Calculated properties

With r²SCAN, we obtain for tetragonal ScCoRuSi<sub>2</sub> (I-4m2, #119) an average volume per atom of 14.6 A^3/atom.

Calculations on trigonal ScTiSnN (P-3m1, #164) with r²SCAN yield an average volume per atom of 15.7 A^3/atom.

With r2SCAN+U+rVV10, we obtain for monoclinic CaAgCoCl<sub>5</sub> (C2/c, #15) an average volume per atom of 25.7 A^3/atom.

With r²SCAN, we obtain for monoclinic CaMn<sub>3</sub>Ge (Cm, #8) an average volume per atom of 19.6 A^3/atom.

Calculations on monoclinic BaSrO<sub>8</sub> (C2, #5) with DFT-LDA yield an average volume per atom of 12.2 A^3/atom.

With GGA-PBEsol, we obtain for rhombohedral zinc silicon nitride (ZnSiN<sub>2</sub>) (R3m, #160) an average volume per atom of 10.4 A^3/atom.

Calculations on rhombohedral In<sub>2</sub>AsSb (R3m, #160) with r²SCAN yield an average volume per atom of 31.8 A^3/atom.

Calculations on rhombohedral CdCu<sub>3</sub>O<sub>4</sub> (R-3m, #166) with r²SCAN yield an average volume per atom of 10.2 A^3/atom.

With HSE, we obtain for orthorhombic Ti<sub>2</sub>TaO<sub>2</sub>N<sub>3</sub> (Cmcm, #63) an average volume per atom of 11.7 A^3/atom.

With r²SCAN, we obtain for Zr3In (Pm-3m) an average volume per atom of 22.3 A^3/atom. Experimentally, Zr3In (Pm-3m) has a volume of 22.18 Å³/atom (diffraction).

Calculations on AsSe2S3F (P1) with r2SCAN+D3(BJ) yield an average volume per atom of 24.3 A^3/atom.

Calculations on L21-Ni<sub>2</sub>TiAl with r2SCAN-L yield an average volume per atom of 12.6 A^3/atom.

With GGA-PBEsol, we obtain for tetragonal Ti<sub>2</sub>CuGa (P4/mmm, #123) an average volume per atom of 14.4 A^3/atom.

With r²SCAN, we obtain for La2MnAlS6 (P21/c) an average volume per atom of 21.1 A^3/atom.

With r²SCAN, we obtain for trigonal VTiSiC<sub>3</sub> (P3m1, #156) an average volume per atom of 11.6 A^3/atom.

Calculations on triclinic MgMo<sub>2</sub>O<sub>2</sub>(PO<sub>4</sub>)<sub>2</sub> (P1, #1) with r2SCAN+U yield an average volume per atom of 12.3 A^3/atom.

With GGA-PBEsol, we obtain for Zn2ZrTiN4 (P2/m) an average volume per atom of 10.4 A^3/atom.

With r²SCAN, we obtain for orthorhombic BaMg<sub>2</sub>UN<sub>4</sub> (Fmm2, #42) an average volume per atom of 15.3 A^3/atom.

With r²SCAN, we obtain for trigonal CoPdSb<sub>2</sub> (P-3m1, #164) an average volume per atom of 18.5 A^3/atom.

With r²SCAN, we obtain for orthorhombic YHf<sub>2</sub>VO<sub>8</sub> (I222, #23) an average volume per atom of 11.6 A^3/atom.

Calculations on FeRuPtAl (F-43m) with r²SCAN yield an average volume per atom of 13.7 A^3/atom.

With r²SCAN, we obtain for tetragonal MoNi<sub>4</sub> (I4/m, #87) (under biaxial strain of -1% in the (110) plane) an average volume per atom of 11.2 A^3/atom. As measured, unstrained MoNi4 (I4/m) has a volume of 11.66 Å³/atom (diffraction).

With rMS-RPBEl, we obtain for rock-salt CdTe (Fm-3m) (-0.8% uniaxial strain along [001]) an average volume per atom of 28.0 A^3/atom. In the lab, unstrained CdTe (F-43m) shows a volume of 34.01 Å³/atom (diffraction).

Calculations on monoclinic CrSb<sub>2</sub>O<sub>6</sub> (C2/c, #15) with r2SCAN+U yield an average volume per atom of 11.4 A^3/atom.

With SevenNet-l3i5 (machine-learned potential), we obtain for monoclinic KAgHgS<sub>2</sub> (C2/m, #12) an average volume per atom of 28.5 A^3/atom.

Calculations on wurtzite cadmium sulfide with r²SCAN yield an average volume per atom of 25.4 A^3/atom. Experimentally, it has a volume of 25.12 Å³/atom (diffraction).

Calculations on Ga2BiSb (P-4m2) (P-4m2 order with 17% unlike pairs) with r²SCAN yield an average volume per atom of 30.4 A^3/atom.

Calculations on orthorhombic Cs<sub>5</sub>SbS<sub>4</sub>Br<sub>2</sub> (Amm2, #38) with r2SCAN+rVV10 yield an average volume per atom of 41.8 A^3/atom.

With r²SCAN, we obtain for BiAm3Ru4O14 (R-3m) an average volume per atom of 12.5 A^3/atom.

With r²SCAN, we obtain for HfZrSnO6 (P3m1) an average volume per atom of 10.9 A^3/atom.

With rev-vdW-DF2, we obtain for rhombohedral AlSbGa<sub>2</sub>Se<sub>4</sub>Te<sub>2</sub> (R3m, #160) ((1,1) superlattice) an average volume per atom of 26.9 A^3/atom.

Calculations on V8CrFe3 (C2/m) with GGA-PBEsol yield an average volume per atom of 11.9 A^3/atom.